Crystal; Symmetry; experimental value; Method; Result
SrHg2F6; No. 174; -; r2SCAN+rVV10; "ρ 8.47 g/cm³; formation energy with respect to competing phases 6 meV atom⁻¹; atomisation energy per atom 3.50 eV/atom"
Dy2CO; No. 166; -; r²SCAN; "ρ 9.62 g/cm³; N(E_F) 0.038 per eV per atom"
CoSe; No. 194; density 7.65 g/cm³ (NiAs type); LDA; "ρ 8.46 g/cm³; N(E_F) 0.86 per eV per atom"
K3Na3(NO2)Br5; No. 2; -; r²SCAN; "ρ 2.83 g/cm³; formation energy with respect to competing phases 33 meV atom⁻¹; atomisation energy per atom 3.24 eV/atom"
IrAsSe; No. 31; IrAsSe (pyrite type, Pa-3): density 10.97 g/cm³ (298 K, X-ray density); r2SCAN+rVV10; "ρ 10.52 g/cm³; formation energy with respect to competing phases 36 meV atom⁻¹; atomisation energy per atom 5.05 eV/atom"
Na7Mn2Cl9F2; C2/m; -; r2SCAN+U; "ρ 2.40 g/cm³; formation energy with respect to competing phases 37 meV atom⁻¹"
YNi2O4; No. 88; -; r²SCAN; "ρ 6.12 g/cm³; formation energy with respect to competing phases 18 meV atom⁻¹; atomisation energy per atom 5.66 eV/atom; N(E_F) 0.12 per eV per atom"
SrPb2P2; No. 166; -; r²SCAN; "ρ 6.42 g/cm³; formation energy with respect to competing phases -71 meV atom⁻¹; atomisation energy per atom 3.48 eV/atom"
montroydite (HgO); -; density 11.1 g/cm³ (montroydite), cohesive energy 400 kJ/mol (heats of formation); r2SCAN+rVV10; "ρ 10.59 g/cm³; atomisation energy per atom 2.21 eV/atom"
Ba2FeNbO6; No. 65; -; r2SCAN+U; "ρ 6.41 g/cm³; formation energy with respect to competing phases 10 meV atom⁻¹"
Ti4AlSi7; No. 119; -; r²SCAN; "ρ 4.00 g/cm³; formation energy with respect to competing phases -9 meV atom⁻¹; atomisation energy per atom 5.14 eV/atom; N(E_F) 0.27 per eV per atom"
Ti5ZnSb3; No. 193; -; r²SCAN; "ρ 6.99 g/cm³; formation energy with respect to competing phases -46 meV atom⁻¹; atomisation energy per atom 4.19 eV/atom; N(E_F) 0.46 per eV per atom"
zinc-blende CuCl; -; density 4.14 g/cm³ (nantokite, measured specific gravity), cohesive energy 596 kJ/mol, or 3.09 eV per atom (heats of formation); r²SCAN; "ρ 4.28 g/cm³; formation energy with respect to competing phases 53 meV atom⁻¹; atomisation energy per atom 3.15 eV/atom"
Ti5ON4; No. 71; -; r²SCAN; "ρ 5.42 g/cm³; formation energy with respect to competing phases 35 meV atom⁻¹; atomisation energy per atom 6.62 eV/atom; N(E_F) 0.50 per eV per atom"
Mn2GeO4; No. 70; Mn2GeO4 (δ, Sr2PbO4 type, Pbam): density 5.68 g/cm³ (X-ray density); r2SCAN+U; "ρ 4.88 g/cm³; formation energy with respect to competing phases 25 meV atom⁻¹"
SCl5F; No. 215; -; r2SCAN+D4; "ρ 1.88 g/cm³; formation energy with respect to competing phases 196 meV atom⁻¹"
C15 LaNi2; Fd-3m; a = 7.387 Å (diffraction); GGA-PBEsol; "ρ 9.000 g/cm³; mean nearest-neighbour distance 2.704 angstrom; cell length a 7.232 angstrom; mean La-site bond distance (CN = 16) 3.032 angstrom"
SrRh; No. 194; -; r²SCAN; "ρ 5.79 g/cm³; formation energy with respect to competing phases 2 meV atom⁻¹; atomisation energy per atom 3.85 eV/atom; N(E_F) 0.35 per eV per atom"
RbNbWO6; P41; -; r²SCAN; "ρ 5.38 g/cm³; formation energy with respect to competing phases -24 meV atom⁻¹; atomisation energy per atom 6.19 eV/atom"
NbV3; No. 225; -; GGA-PBEsol; "ρ 7.221 g/cm³; mean nearest-neighbour distance 2.638 angstrom; cell length a 6.092 angstrom; mean bond length at the V site for 8-fold coordination 2.638 angstrom; mean bond length at the Nb site for 8-fold coordination 2.638 angstrom"
MgVO3; No. 8; -; r²SCAN; "ρ 3.87 g/cm³; formation energy with respect to competing phases 111 meV atom⁻¹; atomisation energy per atom 5.68 eV/atom"
K3P; No. 225; -; r²SCAN; "ρ 1.998 g/cm³; mean nearest-neighbour distance 3.420 angstrom; cell length a 7.899 angstrom; mean P-site bond distance (CN = 8) 3.420 angstrom"
RbCoCl3; No. 194; -; r2SCAN+U+rVV10; "ρ 3.36 g/cm³; formation energy with respect to competing phases -14 meV atom⁻¹"
LaCoAl2; Cmcm; -; r²SCAN; "ρ 5.49 g/cm³; formation energy with respect to competing phases 62 meV atom⁻¹; atomisation energy per atom 4.40 eV/atom; N(E_F) 0.44 per eV per atom"
ScCo2B2; No. 139; -; r²SCAN; "ρ 6.07 g/cm³; formation energy with respect to competing phases -14 meV atom⁻¹; atomisation energy per atom 5.73 eV/atom; N(E_F) 0.36 per eV per atom"
NiZr4S8; No. 156; -; r²SCAN; "ρ 4.18 g/cm³; formation energy with respect to competing phases 34 meV atom⁻¹; atomisation energy per atom 5.57 eV/atom; N(E_F) 0.26 per eV per atom"
MnTcI3Br3; No. 143; -; r2SCAN+U; ρ 4.56 g/cm³
Tl2Te4Br; No. 65; -; r2SCAN+rVV10; "ρ 7.00 g/cm³; formation energy with respect to competing phases 56 meV atom⁻¹; atomisation energy per atom 2.61 eV/atom; N(E_F) 0.33 per eV per atom"
BiCdO2Cl; No. 11; -; r2SCAN+rVV10; "ρ 6.97 g/cm³; formation energy with respect to competing phases -7 meV atom⁻¹; atomisation energy per atom 3.61 eV/atom"
OsPTe; No. 14; -; GGA-PBE; "ρ 10.10 g/cm³; formation energy with respect to competing phases -62 meV atom⁻¹; atomisation energy per atom 5.12 eV/atom"
La5Pb3I; No. 193; -; GGA-PBE; "ρ 7.89 g/cm³; formation energy with respect to competing phases -21 meV atom⁻¹; atomisation energy per atom 4.24 eV/atom; N(E_F) 0.75 per eV per atom"
ZrVC; No. 129; -; GGA-PBE; "ρ 6.26 g/cm³; atomisation energy per atom 7.01 eV/atom; N(E_F) 0.87 per eV per atom"